Simulation summary

crystal & space group & system & theory & remark & result & measured \\
\hline
glassy aluminum titanium hafnium oxide (Al$_{0.65}$Ti$_{0.19}$Hf$_{0.16}$O$_{1.675}$) & - & - & r2SCAN+rVV10 & a learned potential made the glass & average Z*(Al) 2.96 e; average Z*(Hf) 4.76 e; average Z*(O) -2.11 e; average Z*(Ti) 4.35 e & - \\
F-43m GaSb(110) on Pbcn CaB2O4(001) & - & - & r2SCAN+rVV10 & - & ideal work of separation 0.33 J/m2; shortest film–substrate distance 1.99 angstrom; potential step due to the interface dipole 1.33 eV & - \\
Nb6C5As & P-31m & - & LDA & - & electronic DOS in a window of about ±0.4 eV centered on the Fermi energy 0.494 states/eV per atom & - \\
tetragonal In(101)/rhombohedral Al$_4$C$_3$(0001), lattice match 2 & - & - & r2SCAN+rVV10 & - & shortest film–substrate distance 2.71 angstrom; potential step due to the interface dipole 1.02 eV & - \\
intermetallic Mg$_2$ScNi$_3$ & P4/mmm & - & PBEsol & - & formation energy from the elements -0.2 eV atom⁻¹ & - \\
D019 Fe$_3$Sn & - & +0.5% uniaxial strain along [1-100] & PET-OMat-S (machine-learned potential) & - & frequency of the lowest Γ-point optical mode (negative values denote imaginary frequencies) 108.1 cm⁻¹ & - \\
YbZrSb (ytterbium zirconium antimonide) & P4/nmm & spin-orbit: if heavy & Ziman's formula (on r2SCAN's electron-phonon coupling, with PBEsol's spin-orbit correction) & - & phonon-limited TCR at 300 K (r2SCAN, including any SOC correction) 0.358 % per K & - \\
half-Heusler TiCoSb & - & CB electrons & HSE06+SOC & - & max. power factor/τ (T = 300 K) 17 ×10¹⁰ W/(m K² s); max. power factor/τ (T = 600 K) 46 ×10¹⁰ W/(m K² s); max. power factor/τ (T = 900 K) 75 ×10¹⁰ W/(m K² s) & - \\
ordered CuGa$_{0.5}$Al$_{0.5}$SeS & C2 & - & HSE06 & - & computed E$_g$ (direct) 2.19 eV; density ρ 4.54 g cm⁻³; decomposition energy ΔE$_d$ (compound minus competing phases) 29 meV/atom & - \\
Na$_2$ZnSn$_2$S$_6$ (sodium zinc tin sulfide) & Fdd2 & on the r2SCAN+rVV10 structure & HSE06 & - & computed band-gap energy 2.8 eV & band gap 2.71 eV (orthorhombic) \\
Ir$_3$Se$_8$ (iridium selenide) & R$\bar{3}$ & (02$\bar{2}$1) slab, terminated by 3 Se, with Se beneath & r²SCAN & - & surface energy γ 0.7 J/m2 & - \\
EuThV$_2$O$_8$ (europium thorium vanadium oxide) & I$\bar{4}$m2 & - & r2SCAN+U & - & Curie point 5.2 K; T$_{MFA}$ 6.5 K; T$_{CW}$ 6.5 K; magnon stiffness 3.3 meV Å²; exchange constant A 0.05 pJ/m & - \\
KRuAlH$_6$ (potassium ruthenium aluminum hydride) & P312 & - & GW (G0W0@r2SCAN) & - & computed E$_g$ (direct) 3.636 eV & - \\
EuVF$_6$ (europium vanadium fluoride) & R$\bar{3}$ & - & r2SCAN+U & - & saturation magnetic polarisation J$_s$ 0.75 T; P(E$_F$) 100 % & - \\
K$_3$TaS$_4$ (potassium tantalum sulfide) & Pnma & - & r2SCAN+rVV10 shifted to the HSE06 gap & - & zero-frequency electronic refractive index 2.02; clamped-ion dielectric permittivity ε(∞) 4.10; index of refraction n for 589 nm light 2.12; static electronic birefringence 0.023; birefringence Δn at 589 nm 0.028; V-number 14 & - \\
hexagonal TaSi$_2$(10$\bar{1}$0)/cubic GaP(110) & - & - & r2SCAN+rVV10 & this method failed a lab check: work of separation & ideal work of separation 1.95 J/m2 & - \\
La$_3$NiInS$_7$ (lanthanum nickel indium sulfide) & P6$_3$ & - & r²SCAN & - & thermal expansion coefficient along the a axis at 300 K 7.7 ×10⁻⁶ K⁻¹; α$_b$ (300 K) 7.7 ×10⁻⁶ K⁻¹; linear thermal expansion coefficient along the c axis at 300 K 12.4 ×10⁻⁶ K⁻¹ & - \\
CuCNS & P6$_3$mc & +1% biaxial strain in the (10-10) plane & r²SCAN & - & computed E$_g$ (direct) 2.670 eV & CuCNS (rhombohedral beta-CuCNS, R3m): smallest direct gap 3.84 eV (film, UV-vis absorption) \\
orthorhombic Ru$_5$Si$_3$(010)/tetragonal SnF$_4$(001) & - & - & r2SCAN+rVV10 & this method failed a lab check: work of separation & ideal work of separation 0.915 J/m2 & - \\
ordered Ga$_{0.8}$Al$_{0.2}$P$_{0.4}$Sb$_{0.6}$ & R3m & - & r²SCAN & - & formation energy from the elements -0.3 eV atom⁻¹ & - \\
LiSrPO$_4$ & P6$_1$ & at 600 K & r²SCAN & - & median mean free path of heat-carrying phonons 9.0 nm; median velocity of the phonons responsible for heat conduction 3.1 km s⁻¹; median lifetime of heat-carrying phonons 3.1 ps & - \\
cubic MgSe(100)/hexagonal ZnO(11$\bar{2}$0) heterojunction & - & - & r2SCAN+rVV10 with HSE06 band edges & - & valence band offset E$_v$(MgSe) − E$_v$(ZnO) 1.28 eV; conduction band offset E$_c$(MgSe) − E$_c$(ZnO) 1.29 eV & - \\
La$_5$As$_4$Bi & I4/mmm & - & HSE06 & - & computed band-gap energy 0.0 eV & - \\
B2 ScCo & - & - & r²SCAN & - & T$_{CW}$ 388 K & - \\